| crystal | space group | system | functional | remark | result | lab value |
|---|---|---|---|---|---|---|
| WMnB2 | Amm2 | - | DFT-r2SCAN | - | maximum on-site magnetic moment 2.60 Bohr magnetons; μ_0M_s 0.00 T; magnitude of the spin polarisation of the Fermi-level density of states 0.0 %; ferromagnetic stabilization energy relative to the lowest competing magnetic order -53 meV per magnetic atom | - |
| tetragonal LaC2 | I4/mmm | +2% uniaxial strain along [110] | MACE-MPA-0 (machine-learned potential) | - | total energy per atom referenced to zero strain 3.124 meV atom⁻¹; uniaxial stress σ (positive in tension) 2.833 GPa | - |
| Zr₃Fe₈Si | R3̄m | - | DFT-r2SCAN | - | magnetic moment per atom 0.00 μB per atom | - |
| Ba₄Nb₂O₉ | Cm | - | DFT-r2SCAN | - | cell volume per atom 17.4 Å³/atom | - |
| Al₃As₂Sb | I4̄m2 | - | PET-OMAD-S (machine-learned potential) | without LO-TO splitting | highest optical phonon frequency at Γ 359 cm-1 | - |
| 1T-platinum(IV) selenide | - | -4.5% biaxial strain in the (0001) plane | rev-vdW-DF2 | doubtful: it relaxed to a cell whose proportions differ from the given one's by over 8% | lowest optical-branch frequency at the BZ center (negative for an imaginary mode) 173.0 cm-1 | - |
| K2NiF4 | I4/mmm | - | r²SCAN+U | - | volumetric mass density 3.37 g/cm3; formation energy ΔE_cp relative to the most competing phases -7 meV atom⁻¹ | - |
| HfZrTi2N4 | Cmmm | - | PET-OMat-S (machine-learned potential) | - | polycrystalline shear modulus in the Voigt-Reuss-Hill approximation 137.6 GPa; Hill-averaged Young's modulus 351.1 GPa; ν (Hill average) 0.276; speed of sound (longitudinal, polycrystalline) 7.441 km/s; v_t (polycrystal) 4.142 km/s; Debye characteristic temperature from elastic data 619.3 K | - |
| Al2Si5O13 | C2 | - | DFT-HSE06 | - | calculated electronic band gap 6.15 eV | - |
| Zr₅Sb₃P | P6₃/mcm | - | PBEsol, at 300 K with vibrations | - | finite-temperature volume V at 300 K (DFT-PBEsol, vibrations included) 20.51 Å³/atom | - |
| Li₂B₂S₅ | Cmcm | - | DFT-r2SCAN | - | relative coherence contribution to the lattice thermal conductivity at 300 K (BTE, r2SCAN) 9 %; κ_ph anisotropy (most conductive over least conductive direction) at T = 300 K in r2SCAN 1.4; smallest principal value of the lattice thermal conductivity tensor at 300 K calculated with the r²SCAN functional 1.75 W m⁻¹ K⁻¹; r2SCAN average phonon linewidth-to-frequency ratio at 300 K 3.0 %; phonon thermal conductivity κ_ph in the direction where it is highest, from the Boltzmann equation with r2SCAN at 300 K 2.54 W m⁻¹ K⁻¹; Λ at κ_cum/κ_L = 0.5 (r2SCAN phonon BTE, 300 K) 19.7 nm | - |
| antifluorite Rb2Se | Fm-3m | - | WC | - | calculated electronic band gap 1.86 eV | - |
| TiNbS2 | P-6m2 | - | DFT-PBEsol | - | 300 K nanowire resistivity for a square cross section 8 nm on a side 21.3 uOhm cm | - |
| Lu2ZrSbO4 | P4/mmm | - | DFT-r2SCAN | - | volumetric mass density 8.44 g/cm3; formation energy ΔE_cp relative to the most competing phases 60 meV atom⁻¹; atomization energy per atom 6.71 eV per atom; D(E_F) 0.07 per eV per atom | - |
| tetragonal gadolinium disilicide | - | - | DFT-r2SCAN | - | formation energy from the elements -0.58 eV per atom | - |
| AlB2-type magnesium diboride | P6/mmm | - | DFT-r2SCAN | - | density of states within about 0.2 eV of the Fermi energy 0.218 states/eV per atom; average Fermi velocity 8.775 10⁵ m/s; direction-averaged ω_p 7.088 eV; ħω_p,ab 7.251 eV; c-axis Drude plasma frequency 6.749 eV; mean ρ_0 × λ over crystal directions 9.305 10⁻¹⁶ Ω m² | plasma energy = 6.3 eV (in the basal plane, 295 K, ellipsometry and reflectivity), plasma energy = 6.3 eV (roughly, along c, from the spectral weight below 1.7 eV, at room temperature, by ellipsometry and reflectivity, on a single crystal) |
| KPtO₂ | P2/m | - | r²SCAN+rVV10 | - | calculated smallest valence-to-conduction band separation at the same k-point 1.53 eV | - |
| Sr2TiGeN4 | P4mm | - | DFT-r2SCAN | - | magnetic moment per atom 0.00 μB per atom | - |
| SnC₂O₄ (tin oxalate) | C2/c | - | DFT-PBE | - | magnetic moment per atom 0.00 μB per atom | - |
| ZnCoW2O8 | P2 | - | r²SCAN+U | - | cell volume per atom 11.1 Å³/atom | - |
| Cs₃Na₃Lu₂F₁₂ | Ia3̄d | - | DFT-r2SCAN | - | cell volume per atom 19.8 Å³/atom | - |
| Ca₃AsI₃ perovskite | - | - | HSE06+D3 | - | formation energy from the elements -1.65 eV per atom | - |
| Li5Mn3F12 | P1 | - | r²SCAN+U | - | volumetric mass density 3.23 g/cm3; formation energy ΔE_cp relative to the most competing phases 52 meV atom⁻¹ | - |
| BeSiO₃ | Ibam | - | DFT-r2SCAN | - | cell volume per atom 11.4 Å³/atom | - |